Task: estimate the DSH result for Si at the Sn position (SiSn) in MgSnF6 (space group R-3) (sublattice concentration 1/4).
Answer: computed widest gap near the Fermi level 11.95 eV and computed gap between filled and empty levels 11.95 eV

Q: What does DFT-r2SCAN give for Ba at the Ca position (BaCa) in beta-CaB2H8 (space group P42/m) (sublattice concentration 1/4)?
A: The computed widest gap near the Fermi level is 5.686 eV and the computed gap between filled and empty levels is 5.686 eV.

Task: estimate the DFT-r2SCAN result for Mn substituting for Cu in CuBS2 (space group I-42d) (1 in 8).
Answer: computed widest gap near the Fermi level 1.249 eV and computed gap between filled and empty levels 0.000 eV
Experiment gives CuBS2 (I-42d) an optical gap of 3.61 eV (at an unstated temperature, by diffuse reflectance, on a powder).

Q: What does DFT-HSE06 give for Au at the Zn position (AuZn) in monoclinic ZnWO4 (sublattice concentration 1/4) (remark: doubtful)?
A: The computed widest gap near the Fermi level is 1.247 eV.

Q: What does DFT-HSE06 give for the neutral Ta vacancy (VTa) in K3Ta2FeO9 (space group P-3m1) (cell size N_atoms = 30)?
A: The computed widest gap near the Fermi level is 0.661 eV, the computed gap between filled and empty levels is 0.000 eV, the net spin moment of the cell is 11 μB and the largest spin moment on one atom is 2.592 μB.

Q: What does DD-PBE0 give for a neutral O vacancy in LaZrNO2 (space group Pnma) (40-atom cell)?
A: The computed widest gap near the Fermi level is 1.484 eV and the computed gap between filled and empty levels is 0.874 eV.
In the lab, undoped LaZrNO2 (Pnma) shows a band gap of 2.8 eV.

Task: estimate the DFT-r2SCAN result for Au at the Cu position (AuCu) in stannite-type Cu2CdSnS4 (sublattice concentration 1/8).
Answer: computed widest gap near the Fermi level 0.432 eV and computed gap between filled and empty levels 0.432 eV
In the lab, undoped Cu2CdSnS4 (stannite, I-42m) shows a band gap of 1.24 eV (300 K, direct, average or recommended value).

Task: estimate the optB88-vdW result for neutral H at an interstitial site (H_i) in AgTl2AsSe4 (space group P1) (cell size N_atoms = 32).
Answer: computed widest gap near the Fermi level 0.584 eV and computed gap between filled and empty levels 0.000 eV